First-principles data

Formula  Symmetry  System  experiment  Method  Remark  Result
triclinic SrTi₄O₈(100) slab  P1̄, no. 2  outermost layer 2 O, subsurface SrTi₂, from the bulk band edges  -  r2SCAN+U  -  surface ionization potential 3.93 eV
monoclinic BaCaSiS₄(010) slab  P2₁/m, no. 11  outermost layer half a plane of S, subsurface BaCaSiS₂, from the bulk band edges  -  hybrid DFT (HSE06)  -  surface ionization potential 6.62 eV
half-Heusler DyPtSb(100) slab  -  outermost layer Pt, subsurface DySb, from the bulk band edges  -  hybrid DFT (HSE06)  4f levels left out  surface ionization potential 4.26 eV
trigonal Pb₂CdSTe₂(112̄0) slab  P3̄m1, no. 164  4.3 Å thick  -  hybrid DFT (HSE06)  -  surface ionization potential 5.38 eV
triclinic Mg₂CuAs₂O₈(001) slab  P1̄, no. 2  12.4 Å thick  -  DFT (r2SCAN)  -  surface ionization potential 7.54 eV
cuprite (Cu₂O)  -  (111) surface plane, outermost layer O, subsurface 4 Cu, from the bulk band edges  surface ionisation energy = 5.62 eV (cuprite, simple cubic, (111) face, 300 K, photoemission with 6 eV laser light)  DFT (r2SCAN)  -  surface ionization potential 4.87 eV
rhombohedral Cu₃TaTe₃Se(112̄0) slab  R3m, no. 160  outermost layer Te, subsurface half a plane of Cu and CuTaTeSe, from the bulk band edges  -  r2SCAN+rVV10  -  surface ionization potential 4.48 eV
Eu4OBr6  P63mc  (10-10) surface, ending in Br over 2 Br, from the bulk band edges  -  hybrid DFT (HSE06)  -  surface ionization potential 5.07 eV
trigonal BaZn₂Sb₂(112̄0) slab  P3̄m1, no. 164  9.1 Å thick  -  DFT (PBEsol)  -  surface ionization potential 3.57 eV
Y3MoO7  C2221  (001) surface, ending in 2 O over YMo, from the bulk band edges  -  hybrid DFT (HSE06)  -  surface ionization potential 5.02 eV
monoclinic Ag₃PdF₇(110) slab  Cm, no. 8  outermost layer F, subsurface Ag, F and F, from the bulk band edges  -  hybrid DFT (HSE06)  -  surface ionization potential 7.34 eV
orthorhombic MgHf₂O₅(100) slab  Cmcm, no. 63  outermost layer MgHf₂O₅, subsurface MgHf₂O₅, from the bulk band edges  -  DFT (r2SCAN)  -  surface ionization potential 6.52 eV
tetragonal Ba₂CaWO₆(001) slab  I4/m, no. 87  outermost layer CaWO₄, subsurface O, from the bulk band edges  -  DFT (r2SCAN)  -  surface ionization potential 5.72 eV
tetragonal AgHg₂GaS₄(110) slab  I4̄2m, no. 121  outermost layer S, subsurface 2 Hg, from the bulk band edges  -  DFT (r2SCAN)  -  surface ionization potential 6.01 eV
orthorhombic LiCaBi(100) slab  Pnma, no. 62  7.7 Å thick  -  vdW-DF-C09  -  surface ionization potential 3.26 eV
orthorhombic CdBeTe₂(010) slab  Pmc2₁, no. 26  outermost layer Te, subsurface Be, from the bulk band edges  -  hybrid DFT (HSE06)  -  surface ionization potential 5.60 eV
monoclinic BaAuScTe₃(001) slab  P2₁/m, no. 11  outermost layer Te, subsurface Te and Sc, from the bulk band edges  -  hybrid DFT (HSE06)  -  surface ionization potential 4.95 eV
W₃MoS₄Te₄  -  sheet  -  BEEF-vdW  -  ionization potential 5.31 eV
cubic Ba₂ZnTeO₆(111) slab  Fm3̄m, no. 225  outermost layer half a plane of Zn, subsurface BaO₃, from the bulk band edges  -  DFT (r2SCAN)  -  surface ionization potential 5.02 eV
CsFeCl4  Pnma  (100) surface, ending in Cl over Cs, from the bulk band edges  -  hybrid DFT (HSE06)  -  surface ionization potential 7.65 eV
monoclinic LuYO₂(O₂)  Cm, no. 8  (100) surface plane, outermost layer O, subsurface O and Lu, from the bulk band edges  -  DFT (r2SCAN)  -  surface ionization potential 6.78 eV
monoclinic C₁₄H₁₆Ag₂F₆N₆O₈S₂(001) slab  C2/m, no. 12  outermost layer O, subsurface 2 H, from the bulk band edges  -  hybrid DFT (HSE06)  -  surface ionization potential 6.58 eV
orthorhombic LiCaSb(100) slab  Pnma, no. 62  outermost layer Ca, subsurface Li, from the bulk band edges  -  DFT (r2SCAN)  -  surface ionization potential 2.01 eV
trigonal Mg₃Ta₆O₁₁(011̄1) slab  P3̄m1, no. 164  outermost layer Ta₄O₅, subsurface Mg, from the bulk band edges  -  hybrid DFT (HSE06)  -  surface ionization potential 3.93 eV
ZrPN3  C2/c  (22-1) surface, ending in 2 N over N, from the bulk band edges  -  hybrid DFT (HSE06)  -  surface ionization potential 6.98 eV
Pt3Se4Te2  -  sheet  -  PBEsol+SOC  doubtful  ionization potential 4.79 eV
trigonal Ba₃MnNb₂O₉(011̄2) slab  P3̄m1, no. 164  outermost layer half a plane of O, subsurface BaNbO, from the bulk band edges  -  r2SCAN+U  -  surface ionization potential 4.40 eV
tetragonal SnGe₃(110) slab  I4̄2d, no. 122  hydrogen-terminated film, 10.4 Å thick  -  r2SCAN+D3(BJ)+SOC  -  surface ionization potential 4.48 eV
triclinic FeSnF₄(101) slab  P1̄, no. 2  outermost layer half a plane of Fe, subsurface F, from the bulk band edges  -  hybrid DFT (HSE06)  -  surface ionization potential 5.16 eV
monoclinic HfMo₂O₈(110) slab  C2/c, no. 15  outermost layer O, subsurface half a plane of Mo, O, O, 2 O and MoO, from the bulk band edges  -  DFT (r2SCAN)  -  surface ionization potential 9.91 eV
orthorhombic LiMnPO₄(001) slab  Cmcm, no. 63  outermost layer half a plane of Mn, subsurface O, from the bulk band edges  -  hybrid DFT (HSE06)  -  surface ionization potential 6.36 eV
monoclinic C₄H₃KN₂O₄(010) slab  C2/c, no. 15  outermost layer O, subsurface C, from the bulk band edges  -  hybrid DFT (HSE06)  -  surface ionization potential 6.72 eV